Computed values

formula	symmetry	case	expt.	theory	remark	result
NbPt<sub>2</sub>	Immm	(001)-plane biaxial strain: +0.8%	-	SOGGA11	without LO-TO splitting	highest-frequency Γ mode without LO–TO splitting 174 cm-1
TiCr<sub>3</sub>Ge<sub>2</sub>C<sub>2</sub>	P3m1	-	-	r²SCAN	-	mean Bader basin volume V<sub>Bader</sub> of Ti 9.2 Å³; mean Bader basin volume V<sub>Bader</sub> of Cr 9.4 Å³; mean Bader basin volume V<sub>Bader</sub> of Ge 19.5 Å³; mean Bader basin volume V<sub>Bader</sub> of C 11.0 Å³
BaFe<sub>2</sub>Nb<sub>2</sub>O<sub>9</sub>	Fmm2	-	-	r²SCAN+U	-	electric field gradient (EFG) V<sub>zz</sub> at niobium nuclei 5.72 ×10²¹ V/m²; η<sub>Q</sub>(Nb) 0.03; magnitude of C<sub>Q</sub>(Nb) 44.3 MHz; highest Nb NQR frequency 7.38 MHz
RbAlS<sub>3</sub>	Cc	-	-	r²SCAN+rVV10 shifted to the HSE06 gap	-	refractive index n (λ → ∞) 1.95; electronic dielectric constant 3.79; refractive index at 589 nm 2.00; Δn(λ → ∞) 0.191; optical birefringence at 589 nm 0.213; Abbe number (ν<sub>d</sub>) 25
C<sub>3</sub>H<sub>2</sub>F<sub>3</sub>N<sub>3</sub>S	P2<sub>1</sub>/c	-	-	r²SCAN+rVV10	-	electric field gradient (EFG) V<sub>zz</sub> at sulfur nuclei 16.6 ×10²¹ V/m²; η<sub>Q</sub>(S) 0.88; magnitude of C<sub>Q</sub>(S) 27.9 MHz; highest S NQR frequency 15.6 MHz
NaCaFe<sub>2</sub>Te<sub>4</sub>	P2/m	double counting: fixed, bands: pbesol, kelvin: 600	-	PBEsol+DMFT at 600 K with a fixed double counting, paramagnetic	-	DMFT spectral gap in the paramagnetic state 0.0 eV; largest long-lived local moment along one axis in paramagnetic DMFT 3.21 μ_B; maximum instantaneous local moment along a single axis (DMFT) 3.28 μ_B
Pt<sub>2</sub>InF<sub>8</sub>	C2/m	(010)-plane biaxial strain: +3%	-	r²SCAN	-	cell volume per atom 16 Å^3/atom
AgSn	P6<sub>3</sub>/mmc	-	-	r²SCAN	-	Fermi-level DOS projected onto Ag 4d orbitals (per eV per Ag atom) 0.060; Fermi-level DOS projected onto Sn 5s orbitals (per eV per Sn atom) 0.080; Fermi-level DOS projected onto Sn 5p orbitals (per eV per Sn atom) 0.50
F-43m AgI(110) on Fd-3m Si(111), fit 4	-	-	-	r²SCAN+rVV10 with HSE06 band edges	-	valence-band offset (film minus the substrate) -0.531 eV; conduction-band offset (film minus the substrate) 0.629 eV
BaTe3	P-421m	-	-	HSE06	-	calculated E<sub>g</sub> 1.5 eV
scheelite-type BaWO4	I41/a	-	thermal conductivity 2.324 W/(m K) (single crystal, in the basal plane, 323.15 K, laser flash diffusivity with measured specific heat and density), thermal conductivity 2.26 W/(m K) (along c, at 323 K, by the laser flash method, on a single crystal)	HSE06	-	lattice contribution to the a-axis thermal conductivity at 300 K (HSE06 + BTE) 2.21 W/m·K; κ<sub>ph</sub>,b (300 K, HSE06 BTE) 2.21 W/m·K; phonon thermal conductivity along c at 300 K from Boltzmann transport calculations with the HSE06 hybrid functional 1.94 W/m·K; phonon mean free path at 50% cumulative lattice thermal conductivity at 300 K (BTE, HSE06) 14.8 nm; isotropic average of κ<sub>l</sub> at 300 K in the absence of isotopic disorder (HSE06 Boltzmann transport calculation) 2.13 W/m·K; four-phonon scattering rate normalized to the total rate for heat-carrying phonons at 300 K (BTE at the HSE06 level) 9.7 %
ilmenite-type lithium niobate	-	(0001) surface plane	-	r²SCAN	-	γ<sub>surf</sub> 0.3 J m⁻²
CaPdF<sub>6</sub>(01-12)/Sb<sub>2</sub>Te<sub>2</sub>Se(0001) interface	-	-	-	r²SCAN+rVV10 with HSE06 band edges	-	valence-band offset (film minus the substrate) -4.03 eV; conduction-band offset (film minus the substrate) 0.200 eV
amorphous HfAl2O5	-	I on O's site	-	HSE06	this method failed its lab check; a learned potential made the glass	σ[ε(0/-1)] over sites, level referenced to the VBM 0.40 eV; σ[ε(+1/-1)] over sites, level referenced to the VBM 0.36 eV
TaCu<sub>2</sub>Al	Fm-3m	-	-	HSE06	doubtful	D(E) averaged from about 0.2 eV below to about 0.2 eV above E<sub>F</sub> 0.345 states/eV per atom
InGa<sub>5</sub>Bi<sub>6</sub>	P3m1	(0001)-plane biaxial strain: -3%	-	PBEsol	-	cell volume per atom 32 Å^3/atom
CsSnSbBr6	P312	-	-	PBEsol+D3(BJ)	-	mean high-frequency relative permittivity 3.710; directionally averaged long-wavelength refractive index 1.926
Mn<sub>2</sub>GeS<sub>4</sub>	Pnma	-	-	r²SCAN	-	m<sub>e</sub>* along b 0.90 m_0; m<sub>e</sub>* along c 1.5 m_0; effective electron mass in the a direction 4.6 m_0
half-Heusler NbIrGe	F-43m	point defect Ge<sub>Nb</sub> (q = 0), relative to the pure elements, supercell of 24 atoms	-	HSE06	doubtful: it includes the strain energy of another functional's geometry	formation enthalpy 2.5 eV
GdSi	Pnma	-	-	r²SCAN	-	Fermi-level DOS projected onto Gd 5d orbitals (per eV per Gd atom) 0.46; Fermi-level DOS projected onto Gd 4f orbitals (per eV per Gd atom) 0.018; Fermi-level DOS projected onto Si 3p orbitals (per eV per Si atom) 0.10
Sc<sub>3</sub>Al<sub>3</sub>C	Fd-3m	-	-	r²SCAN	-	ω<sub>p</sub> 2.42 eV; RMS Fermi velocity 2.49 ×10⁵ m/s; figure of merit ρ<sub>0λ</sub> 22.3 ×10⁻¹⁶ Ω m²
perovskite-type YRh<sub>3</sub>B	Pm-3m	(110) surface plane	-	r²SCAN	-	workfunction 4.0 eV
Ta<sub>2</sub>NbV	P4/mmm	-	-	r²SCAN	-	reflectivity at 450 nm 51 %; reflectivity at 550 nm 52 %; reflectivity at 633 nm 53 %; reflectivity at 650 nm 55 %
ordered Ge<sub>0.25</sub>Si<sub>0.75</sub>	P-4m2	-	-	r²SCAN shifted to the HSE06 gap	-	calculated onset energy in excess of the band gap E<sub>g</sub> 1.87 eV; optical absorption edge at 10 μm⁻¹ (direct transitions only) 3.09 eV; direct absorption coefficient at 589 nm 0.36 per μm; maximum theoretical PV efficiency for a 0.5-micrometer-thick absorber (direct absorption only) 6.8 %